Simulation summary

[r2SCAN+U] LiScVF6 [P42nm, no. 102]: Curie temperature = 0.35 K, mean-field ordering temperature = 0.83 K, θCW = 0.83 K, energy width of the spin-wave spectrum = 0.36 meV
[r2SCAN+rVV10] Hf0.58Ti0.21Si0.11Y0.1O1.95 glass (remark: a learned potential made the glass): cv (harmonic, 500 K) = 0.412 J/g·K, cv (harmonic, 600 K) = 0.427 J/g·K
[r2SCAN+U+rVV10] RbYVCl6 [P-31c]: mean atomic volume = 31 A^3/atom
[SCAN] hexagonal tungsten silicide [P6222, no. 180], -0.8% uniaxial strain parallel to [11-20]: mean atomic volume = 13 A^3/atom [measured: unstrained WSi2 (I4/mmm): volume 13.48 Å³/atom (diffraction)]
[r²SCAN] RuRhPt6 [C2/m, no. 12]: theoretical band gap = 0.0 eV
[r²SCAN] Ca2Ir2Zn3Ga [Cm, no. 8]: interband ε2 at 0.5 eV = 71, interband ε2 at 0.75 eV = 45, interband ε2 at 1 eV = 36, interband ε2 at 1.25 eV = 28, interband ε2 at 1.5 eV = 26, interband ε2 at 2 eV = 22
[r²SCAN] BaCo2Ge2 [I4/mmm, no. 139] (remark: metallic, and in good metals electrons carry most of the heat): bulk modulus divided by modulus of rigidity = 1.62, longitudinal sound velocity vL = 4.01 km s⁻¹, vt = 2.33 km s⁻¹, mean sound velocity vm = 2.59 km s⁻¹, Debye temperature = 283 K, amorphous limit of the lattice thermal conductivity = 0.65 W/(m·K)
[r²SCAN] Ag3(PO4)2 [P-1]: rigidity modulus = 24.6 GPa, E-modulus = 65.4 GPa, ν = 0.33, crystal density = 5.00 g/cm³, hydrostatic bulk modulus = 57.8 GPa, universal anisotropy = 2.4
[HSE06] InTaOF4 [P4/mmm, no. 123]: theoretical band gap = 4.3 eV
[r²SCAN] Ta2Cr4C3As3 [C2/c, no. 15]: tantalum 5d density of states at the Fermi energy per eV per tantalum atom = 0.78, chromium 3d density of states at the Fermi energy per eV per chromium atom = 0.75, carbon 2p density of states at the Fermi energy per eV per carbon atom = 0.13, arsenic 4s density of states at the Fermi energy per eV per arsenic atom = 0.015, arsenic 4p density of states at the Fermi energy per eV per arsenic atom = 0.21
[r²SCAN] YMgZn [P-62m, no. 189], neutral vacancy on the Zn sublattice (VZn), Wyckoff position 1a at (0, 0, 0), Zn-rich limit: defect formation energy = 1.2 eV
[HSE06] V2O5 [Pnma]: theoretical band gap = 3.6 eV [measured: V2O5 (Pmmn): band gap 2.4 eV]